First-principles data

| Crystal | Symmetry | Case | experimental value | Functional | Remark | Volume [A^3/atom] |
|---|---|---|---|---|---|---|
| ZrSnO4 | I-4m2 | - | - | r²SCAN | - | 14.1 |
| Zn3P2S8 | P-4n2 | - | volume = 21.31 Å³/atom (diffraction) | r²SCAN | - | 21.5 |
| BaMnRhP2 | I-4m2 | - | - | LDA | - | 18.2 |
| Rb2SnO3 (rubidium stannate) | Cmcm | - | - | r²SCAN+rVV10 | - | 18.8 |
| Fe9Sn7 | R-3m | - | - | r²SCAN | - | 17.2 |
| CsAsP2Se7 | C2 | - | - | r²SCAN+rVV10 | - | 29.1 |
| NiMgGeO4 | Fd-3m | random alloy | - | r²SCAN+U | - | 10.0 |
| Sc4AuSiN | Cmcm | - | - | r²SCAN | - | 18.3 |
| Cu2CdSnSTe3 | Cm | at 1 GPa | - | PBEsol | - | 26.5 |
| CdZn4S2Te3 | Cm | - | - | PBEsol | - | 25.2 |
| La2NiGaO6 | P21/c | - | - | r²SCAN+U | - | 11.7 |
| TaBiO5 | C2/c | - | - | r²SCAN | - | 17.0 |
| Sc2VPt9 | P4/mmm | - | - | r²SCAN | - | 15.4 |
| PdInF5 | C2/c | - | - | r²SCAN | - | 14.9 |
| KMnF4 (potassium tetrafluoromanganate(III)) | P4/mmm | - | KMnF4 (P21/c): volume = 14.15 Å³/atom (293 K, diffraction) | HSE06 | - | 16.0 |
| Y4GeTe2Se | P2/m | - | - | r²SCAN+rVV10 | - | 26.8 |
| K3ScH5F | P1 | - | - | r²SCAN+rVV10 | - | 17.6 |
| BaW2P2 | I4/mmm | - | - | r²SCAN | - | 20.9 |
| PbHgGa2I8 | C2/m | - | - | r²SCAN+rVV10 | - | 42.3 |
| Sr4GeI4 | C2/m | - | - | r²SCAN+rVV10 | - | 40.1 |
| Cs4Cu4Te3Se | Cm | - | - | HSE06 | - | 42.4 |
| CaPd5AlGa | I4mm | - | - | PET-OMat-S (machine-learned potential) | - | 16.2 |
| Ga4N3P | Cm | - | - | r²SCAN | - | 13.4 |
| Mg4Co2Zn3Cd3 | R-3m | 1 + 1 superlattice | - | r²SCAN | doubtful | 17.7 |